Calculated properties

r²SCAN+U run on CuPd2O5 (space group C2/c) finished: average volume per atom = 11 Å^3/atom
SevenNet-l3i5+D3(BJ) (machine-learned potential) run on CuAu-ordered CuInS2 (space group P-4m2), +3% biaxial strain in the (110) plane finished: average volume per atom = 21 Å^3/atom [measured: unstrained CuInS2 (I-42d): volume = 21.04 Å³/atom (diffraction)]
r²SCAN run on BaAlBO4 (space group Cm) finished: average volume per atom = 14 Å^3/atom
r²SCAN run on BaSrTi2O6 (space group Fm-3m) finished: average volume per atom = 12 Å^3/atom
MACE-MPA-0 (machine-learned potential) run on Mn3Pb (space group P63/mmc) finished: average volume per atom = 15 Å^3/atom
rVV10 run on C15H10O2 (space group P-1) finished: average volume per atom = 9 Å^3/atom [measured: volume = 9.78 Å³/atom (296 K, diffraction)]
r²SCAN run on Al0.75Sc0.25N (space group P63mc), random alloy finished: average volume per atom = 11 Å^3/atom
PET-OMat-S (machine-learned potential) run on HfCo5 (space group Cmmm) finished: average volume per atom = 12 Å^3/atom
PET-OMAD-S (machine-learned potential) run on Ga3BN2P2 (space group P-4m2) finished: average volume per atom = 13 Å^3/atom
PBEsol run on SrZnOTe (space group P63mc), +0.75% biaxial strain in the (10-10) plane finished: average volume per atom = 23 Å^3/atom
PET-OMAD-S (machine-learned potential) run on NbAu2 (space group P6/mmm), at 8 GPa finished: average volume per atom = 16 Å^3/atom [measured: NbAu2 (P6/mmm) at ambient pressure: volume = 16.89 Å³/atom (diffraction)]
r²SCAN+D4 run on C10H4P2S2 (space group P21/c) finished: average volume per atom = 15 Å^3/atom
HSE06 run on Ru6BSi2 (space group P-62m) finished: average volume per atom = 12 Å^3/atom
MACE-MPA-0 (machine-learned potential) run on BaSr2MgSi2O8 (space group P-3m1) finished: average volume per atom = 14 Å^3/atom
HSE06 run on In4Ga2P5As (space group P3m1), +1.5% uniaxial strain along [1-100] finished: average volume per atom = 25 Å^3/atom
r²SCAN run on Cd2Sn3O8 (space group P4332) finished: average volume per atom = 14 Å^3/atom